DFT results

| Crystal | Symmetry | Case | experiment | Method | Remark | Result |
|---|---|---|---|---|---|---|
| hexagonal Dy(OH)3 | P63/m | - | - | r²SCAN | - | size of the H NMR quadrupolar coupling CQ 0.312 MHz; highest zero-field quadrupole resonance frequency of the H nuclei 0.235 MHz |
| CdSO4·H2O | #14 | Li incorporated on the Cd sublattice | - | DD-RSH-CAM | further charges may be stable | ε(0/-) − Ev 2.51 eV; Ec − ε(0/-) 5.81 eV |
| Au3N (trigold nitride) | #221 | - | - | HISS | - | calculated min. direct gap 1.876 eV; hole effective mass (harmonic mean over directions) 0.192 mₑ; GH 31.54 GPa; Hill Young's modulus EH 86.70 GPa; elastic tensor component C11 203.4 GPa; elastic tensor component C12 71.08 GPa |
| B1 Rb1 Se3 | #14 | - | - | r2SCAN+rVV10 | - | shear elastic modulus 10.7 GPa; E 27.0 GPa; ν 0.26; density ρ 4.19 g/cm3; bulk modulus (K) 18.3 GPa; elastic anisotropy index Aᵁ 1.6 |
| Ca1 Cu9 In2 | #166 | - | - | r²SCAN | - | unscreened intraband plasma energy 4.97 eV; minimum unscreened ħω_p over polarizations 4.57 eV; first (lowest) plasmon energy 11.15 eV; −Re(ε)/Im(ε) at a wavelength of 633 nm 0.96; αs (opaque sample) 25 %; luminous transmittance of a 10 nm thick film 28 % |
| Cs1 Hg1 Li1 Te2 | #119 | - | - | LDA | - | Debye temperature from elastic constants 155.0 K |
| C1 Ge1 Ru2 Y1 | #63 | neutral interstitial C, cell size N_atoms = 30 | - | r2SCAN+D3(BJ)+SOC | - | density of states within about 0.4 eV of the Fermi energy 0.458 states/eV per atom |
| Al1 Cu2 In1 Se4 | #121 | Mg incorporated on the In sublattice, in the growth environment that most promotes this defect | - | r2SCAN with HSE06 band edges | - | formation energy with the Fermi level at midgap 0.13 eV |
| In2GeTe4 | I-4 | - | - | HSE06+SOC | - | ratio of a-axis electrical conductivity to relaxation time at 600 K without doping 0.0011 ×10¹⁸ per Ω m s; ratio of a-axis electrical conductivity to relaxation time at 900 K without doping 0.051 ×10¹⁸ per Ω m s; intrinsic c-axis conductivity per unit relaxation time (σc/τ) at T = 600 K 0.00059 ×10¹⁸ per Ω m s; intrinsic c-axis conductivity per unit relaxation time (σc/τ) at T = 900 K 0.025 ×10¹⁸ per Ω m s |
| Ba4 Ca1 Cu3 O9 | #223 | - | - | r²SCAN | - | imaginary part of the interband dielectric function at 0.5 eV 9.4; imaginary part of the interband dielectric function at 0.75 eV 3.9; imaginary part of the interband dielectric function at 1 eV 2.2; imaginary part of the interband dielectric function at 1.25 eV 2.1; imaginary part of the interband dielectric function at 1.5 eV 1.5; imaginary part of the interband dielectric function at 2 eV 1.0 |
| Bi3 O6 Sc1 | #14 | - | - | r²SCAN | - | electron band mass 0.57 mₑ |
| beta-barium fluorozirconate | - | Zr on the Ba site | - | r2SCAN with HSE06 band edges | - | ZPL position for hole capture by a center of charge +1 6.46 eV; reorganization energy for hole capture by the q = +1 defect 1.74 eV; mean phonon energy Eph for capture of a hole by the +1 charge state 55 meV; lower limit on the Huang–Rhys factor for hole capture by a center of charge +1 31.7; classical hole capture barrier (q = +1) 3.21 eV; luminescence band maximum for radiative capture of a hole by the defect with charge +1 4.73 eV |
| Ta1 Ti3 Zn2 | #47 | - | - | r²SCAN | - | size of the Zn NMR quadrupolar coupling CQ 8.18 MHz; highest zero-field quadrupole resonance frequency of the Zn nuclei 2.34 MHz |
| BaCaAgAu | Amm2 | - | - | r²SCAN | - | elastic constant C11 54.9 GPa; elastic constant C12 28.2 GPa; elastic constant C13 29.1 GPa; elastic constant C22 46.4 GPa; elastic constant C23 22.2 GPa; elastic constant C33 48.4 GPa |
| As2 Mn2 Zn1 | #164 | - | - | PBE | - | site-resolved spin magnetic moment of Mn 3.29 μ_B |
| Ag5 S4 Sb1 | #36 | Sn incorporated on the Sb sublattice, in the growth environment that most promotes this defect | - | r2SCAN with HSE06 band edges | further charges may be stable | defect formation energy at the valence band maximum (q = +1) 1.09 eV; defect formation energy at the valence band maximum (q = -1) 1.29 eV |
| Co1 Ni1 S4 | #14 | - | - | r²SCAN | - | compression modulus 104 GPa |
| GaAlN2 | I-42d | Mg on Ga's site, in the growth that favours it most | - | r2SCAN with HSE06 band edges | further charges may be stable | defect formation energy at the valence band maximum (q = 0) 2.13 eV; defect formation energy at the valence band maximum (q = -1) 2.96 eV |
| Ag2 Ge1 Te4 Zn1 | #82 | at T = 300 K | - | r2SCAN+rVV10 | - | median mean free path of heat-carrying phonons 42 nm; v_median of heat-carrying phonons 1.6 km s⁻¹; κ-weighted median phonon relaxation time 25 ps |
| Cs1 I6 Sn1 Y1 | #149 | - | - | r2SCAN+rVV10 | - | EFG Vzz (Cs) -0.71 ×10²¹ V/m²; asymmetry parameter of the electric field gradient at Cs 0.00; size of the Cs NMR quadrupolar coupling CQ 0.059 MHz; highest zero-field quadrupole resonance frequency of the Cs nuclei 0.013 MHz; EFG Vzz (Y) -1.02 ×10²¹ V/m²; asymmetry parameter of the electric field gradient at Y 0.00 |
| Fe1 O24 P6 V3 | #146 | - | - | r2SCAN+U | without scattering by spins | r2SCAN+U phonon thermal conductivity in the a direction at 300 K from Boltzmann transport theory 1.83 W/(m·K); b-axis lattice thermal conductivity κl at T = 300 K from Boltzmann transport theory at the r²SCAN+U level 1.83 W/(m·K); lattice thermal conductivity along the c axis at 300 K (BTE, r2SCAN+U) 1.62 W/(m·K); lattice thermal conductivity along the most conductive direction at 300 K (BTE, r2SCAN+U) 1.83 W/(m·K); r2SCAN+U BTE mean phonon thermal conductivity at 300 K neglecting phonon-isotope scattering 1.76 W/(m·K) |
| ordered In0.75Ga0.25Sb | #121 | - | - | HSE06 | - | calculated bandgap energy 0.33 eV |
| Pt(111) on Nb2O5(110) (B-type pentoxide structure) | - | - | - | r2SCAN+rVV10 with HSE06 band edges | - | n-type SBH 1.74 eV |
| B2 cobalt monosilicide | - | +6.75% shear, axes [001] and [110] | unstrained CoSi (B20 cubic, P213): highest zone-centre phonon 423.4 cm⁻¹ (single crystal, 40 K, inelastic neutron scattering) | LDA | without LO-TO splitting | highest phonon wavenumber at q = 0 (without LO–TO splitting) 367 cm-1 |
| Ba2Zn4In3Ga | P-4m2 | - | - | r²SCAN | - | ratio of absorption cross-section to particle volume for a small sphere suspended in water at wavelengths of 400 to 700 nm 17 μm²/μm³; ratio of absorption cross-section to particle volume for a small sphere suspended in water at wavelengths of 700 to 1350 nm 6.4 μm²/μm³ |
| F8 Ra1 Y2 | #12 | - | - | r²SCAN | - | Y 4d orbital occupancy per atom 0.9; centre of gravity of the occupied Y 4d states with respect to the top of the valence band -2.22 eV; F 2p orbital occupancy per atom 5.6; centre of gravity of the occupied F 2p states with respect to the top of the valence band -1.39 eV |
| Sr2NbO4 | I4/mmm | - | - | r²SCAN | - | logarithmic derivative of the magnetic moment with respect to volume 0.34; bulk modulus (K) 140 GPa |
| Tutton's salt Cs2Ni(SO4)2·6H2O | - | - | - | r2SCAN+U | - | hole effective mass mh* at 2° from [001] 3.9 mₑ; mh* (2° from a*) 15 mₑ |
| Co1 N2 Sr2 | #139 | at T = 600 K | - | r²SCAN | - | phonon thermal conductivity (κph) 3.6 W/(m·K); isotope-pure lattice thermal conductivity (LTC) 3.6 W/(m·K); lattice thermal conductivity of a polycrystal with 100 nm grains 3.0 W/(m·K); thermal diffusivity of the lattice 1.7 mm²/s; isochoric heat capacity per unit volume 2.13 MJ/(m³ K); anharmonic phonon linewidth as a percentage of phonon frequency (weighted by heat capacity) 4.4 |
| SiTe2 (silicon ditelluride) | #72 | - | - | r2SCAN+rVV10 | - | shortest Si–Te distance 2.52 Å |
| Ge2 Nb1 Ta1 Zr2 | #71 | - | - | r²SCAN | - | Fermi-level DOS projected onto Zr 4d orbitals (per eV per Zr atom) 0.52; Fermi-level DOS projected onto Ta 5d orbitals (per eV per Ta atom) 0.55; Fermi-level DOS projected onto Nb 4d orbitals (per eV per Nb atom) 0.49; Fermi-level DOS projected onto Ge 4s orbitals (per eV per Ge atom) 0.005; Fermi-level DOS projected onto Ge 4p orbitals (per eV per Ge atom) 0.11 |
| Ag2SnF6 | P21/c | - | - | r²SCAN | - | shear elastic modulus 5.6 GPa; E 15.2 GPa; ν 0.36; density ρ 5.00 g/cm3; bulk modulus (K) 17.6 GPa; elastic anisotropy index Aᵁ 1.1 |